DFT results

C₅H₆N₄O₃ (P2₁/c) / DFT-HSE06 / computed VBM–CBM gap 3.03 eV
Y6GeS5 (C2/m) / DFT-HSE06 / computed VBM–CBM gap 0.00 eV
TeS2 (R-3m), +3.6% uniaxial strain along [11-20], other dimensions held / HSEsol / computed VBM–CBM gap 0.40 eV
PbAl2O4 (Ama2) / DFT-r2SCAN / computed VBM–CBM gap 4.48 eV
stannite Cu₂ZnSiTe₄ (I4̄2m) / HSE06 with spin-orbit coupling / computed VBM–CBM gap 0.80 eV [measured: band gap = 1.47 eV (stannite, 300 K, direct)]
Sr2TeSeS2 (Pm) / r2SCAN+D3(BJ) / computed VBM–CBM gap 0.21 eV
stannite-type CuZn₂GaS₄ / TASK / computed VBM–CBM gap 2.53 eV
La₂RuGe₃ (Fmmm) / DFT-r2SCAN / computed VBM–CBM gap 0.00 eV
CaCu₂Ga₃ (P6/mmm) / vdW-DF2 / computed VBM–CBM gap 0.00 eV
WN (P6₃/mmc) / optB86b-vdW / computed VBM–CBM gap 0.00 eV
Ti3ZnN2 (P63/mmc) / DFT-HSE06 / computed VBM–CBM gap 0.00 eV
HfZrO4 (P-4m2) / DFT-r2SCAN / computed VBM–CBM gap 4.85 eV
BaCuF₅ (C2/m) / DFT-HSE06 / computed VBM–CBM gap 3.26 eV
RbSbS₂ (P1̄) / DFT-HSE06 / computed VBM–CBM gap 2.69 eV
CaFeSi (Cmme) / DFT-HSE06 / computed VBM–CBM gap 0.00 eV
Mo₆NiGa (Pm3̄) / DFT-HSE06 / computed VBM–CBM gap 0.00 eV
ordered CuGa₀.₅Al₀.₅S₂ (I4̄) / DD-r2SCANH with spin-orbit coupling / computed VBM–CBM gap 2.83 eV
Bi₃Se₃O₂ (I4/mmm) / HSE06+D3(BJ) / computed VBM–CBM gap 0.89 eV
Li4MnNbW2O12 (P1) / DFT-HSE06 / computed VBM–CBM gap 2.13 eV
NaAcPdO₃ (Immm) / DFT-HSE06 / computed VBM–CBM gap 1.75 eV
monoclinic SF₆ / r2SCAN+rVV10 / computed VBM–CBM gap 7.40 eV
CsBrF₄ (Immm) / DFT-r2SCAN / computed VBM–CBM gap 3.86 eV
Cu₈Cr₄Ge₇O₂₄ (P2/m) / r2SCAN+U / computed VBM–CBM gap 1.17 eV
Ga₅N₂P₃ (R3m) / DFT-PBEsol / computed VBM–CBM gap 0.00 eV
Mg₂Zr₄Pt₄Sn₅ (R3m) / DFT-r2SCAN (remark: without spin-orbit coupling) / computed VBM–CBM gap 0.00 eV
ordered NiGe₀.₅Si₀.₅ (Pmc2₁) / DFT-HSE06 / computed VBM–CBM gap 0.00 eV
PbCl2-type SnCl₂ / r2SCAN+rVV10, corrected for spin-orbit coupling / computed VBM–CBM gap 3.31 eV [measured: band gap = 3.9 eV (300 K, diffuse reflectance)]
In2SiS3 (P-1) / GW (G₀W₀@r2SCAN) / computed VBM–CBM gap 2.78 eV
LaMoN3 (Ama2), on the lattice of YMoN3 / GW (G₀W₀@r2SCAN) / computed VBM–CBM gap 2.00 eV
Ba₂SrZr₂TiO₉ (P3̄m1) / DFT-HSE06 / computed VBM–CBM gap 4.13 eV
Fe₄CuAl₅ (P4/mmm) / DFT-r2SCAN / computed VBM–CBM gap 0.00 eV
Nd₃TlC (Pm3̄m) / DFT-r2SCAN (remark: 4f levels left out) / computed VBM–CBM gap 0.00 eV